Measured properties

- Lu2Fe17 (Th2Ni17 type, P63/mmc, Z = 2): unit cell volume (experimental) 506.2 Å³, or 13.32 Å³ per atom
- K3VCO8 (Cm, Z = 2, 296 K, diffraction): unit cell volume (experimental) 393.5 Å³, or 15.14 Å³ per atom
- Ba2MnS3 (Pnma, 24 atoms per cell, diffraction): unit cell volume (experimental) 646.4 Å³, or 26.93 Å³ per atom
- TiTe (P63/mmc, Z = 2, diffraction): unit cell volume (experimental) 81.35 Å³, or 20.34 Å³ per atom
- FePH6CNO5 (P21/c, 60 atoms per cell, 293 K, diffraction): unit cell volume (experimental) 511.4 Å³, or 8.52 Å³ per atom
- Tl4Pd3Cl10 (I-42d, 136 atoms per cell, diffraction): unit cell volume (experimental) 3601 Å³, or 26.48 Å³ per atom
- HgBa2Ca3Cu4O10 (P4/mmm, 20 atoms per cell, oxygen content 10+δ): unit cell volume (experimental) 282.3 Å³, or 14.12 Å³ per atom
- Sr2Ta2O7 (Cmc21, Z = 4, diffraction): unit cell volume (experimental) 608.9 Å³, or 13.84 Å³ per atom